DFT results

r2SCAN+rVV10 predicts that NiGeSe3 in C2/m (remark: without LO-TO splitting) has a top optical phonon of 321 cm-1.
GGA-PBEsol predicts that RuAsO4 in I41md (remark: without LO-TO splitting) has a top optical phonon of 759 cm-1.
MACE-MPA-0 (machine-learned potential) predicts that Ga5Al2P3Sb4 in R3m (remark: without LO-TO splitting) has a top optical phonon of 407 cm-1.
r²SCAN gives Pt8NiPd in P4/m (+1.6% biaxial strain in the (001) plane, other dimensions held) (remark: without LO-TO splitting) a top optical phonon of 183 cm-1.
PET-OMat-S (machine-learned potential) gives WPt2 in Immm (remark: without LO-TO splitting) a top optical phonon of 178 cm-1.
HSE gives Au2NiSn in P4/nmm (remark: doubtful: it relaxed to a cell whose proportions differ from the given one's by over 8%; without LO-TO splitting) a top optical phonon of 189 cm-1.
GGA-PBEsol predicts that GaIn3As4 in P2/m (at 3 GPa) (remark: without LO-TO splitting) has a top optical phonon of 204 cm-1.
PBEsol+U predicts that 2H-BaCoO3 in P63/mmc (remark: without LO-TO splitting) has a top optical phonon of 649 cm-1.
HSE06+D3(BJ) predicts that Ga6Se5S in P3m1 (remark: without LO-TO splitting) has a top optical phonon of 340 cm-1.
CHGNet 0.3.0 (machine-learned potential) gives In7PAs6 in R3m (at 2 GPa) (remark: without LO-TO splitting) a top optical phonon of 222 cm-1.
GGA-PBEsol predicts that CaAl2Se4 in I422 (remark: without LO-TO splitting) has a top optical phonon of 414 cm-1.
PET-MAD-S 1.6 (machine-learned potential) gives Ag2MgSiS2Se2 in C2 (remark: without LO-TO splitting) a top optical phonon of 480 cm-1.
r2SCAN+rVV10 gives BaSr3Te4 in Pm-3m (remark: without LO-TO splitting) a top optical phonon of 132 cm-1.
rVV10 gives InHSe in P-1 (remark: without LO-TO splitting) a top optical phonon of 4259 cm-1.
r2SCAN+U predicts that Mg3Ni3MnO8 in R-3m (remark: without LO-TO splitting) has a top optical phonon of 608 cm-1.
PET-OMAD-S (machine-learned potential) predicts that Hf2ScN in R3m (remark: without LO-TO splitting) has a top optical phonon of 511 cm-1.
PET-MAD-S 1.6 (machine-learned potential) predicts that BaCdGa2Al in I-4m2 (remark: without LO-TO splitting) has a top optical phonon of 228 cm-1.
r²SCAN predicts that Sr2Pb in Pnma (remark: without LO-TO splitting) has a top optical phonon of 133 cm-1.
r²SCAN predicts that BaCdP2O7 in P-1 (remark: without LO-TO splitting) has a top optical phonon of 1160 cm-1.
MACE-MPA-0 (machine-learned potential) gives InGa2Sb3 in C2221 (remark: without LO-TO splitting) a top optical phonon of 132 cm-1.
r2SCAN+rVV10 predicts that GaSI in I41/a (remark: without LO-TO splitting) has a top optical phonon of 358 cm-1.
PET-OMAD-S (machine-learned potential) predicts that NaLiBe2P2 in P-3m1 (remark: without LO-TO splitting) has a top optical phonon of 662 cm-1.
r²SCAN gives FeSi-type MnSi (remark: without LO-TO splitting) a top optical phonon of 447 cm-1. In experiments on it, the highest zone-centre phonon is 452 cm⁻¹ (single crystal, 17 K, Raman scattering).
r2SCAN+rVV10 gives 2H-MoSe2 (remark: without LO-TO splitting) a top optical phonon of 355 cm-1. In the lab, MoSe2 (monolayer, P63/mmc) shows a highest zone-centre phonon of 355.1 cm⁻¹ (monolayer, 4 K, near-resonant Raman).
r²SCAN gives YScSi2O7 in C2 (remark: without LO-TO splitting) a top optical phonon of 1065 cm-1.
HISS predicts that ZnAl2Se4 in I-42m (-2% biaxial strain in the (110) plane) (remark: without LO-TO splitting) has a top optical phonon of 428 cm-1.
r²SCAN predicts that LiBa4CuO4(CO3)2 in I-42m (remark: without LO-TO splitting) has a top optical phonon of 1457 cm-1.
rVV10 gives PbBrI in P21/m (+2% biaxial strain in the (100) plane) (remark: without LO-TO splitting) a top optical phonon of 115 cm-1.
GGA-PBEsol gives Mg2CdTe3 in Cmc21 (remark: without LO-TO splitting) a top optical phonon of 254 cm-1.
GGA-PBEsol gives Ca2RhNiZn in Imm2 (at 9 GPa) (remark: without LO-TO splitting) a top optical phonon of 264 cm-1.
r2SCAN+rVV10 gives CdC5ONH5Cl2 in C2/c (remark: without LO-TO splitting) a top optical phonon of 3483 cm-1.
HSE gives Pd3In2Ge in P6/mmm (remark: without LO-TO splitting) a top optical phonon of 264 cm-1.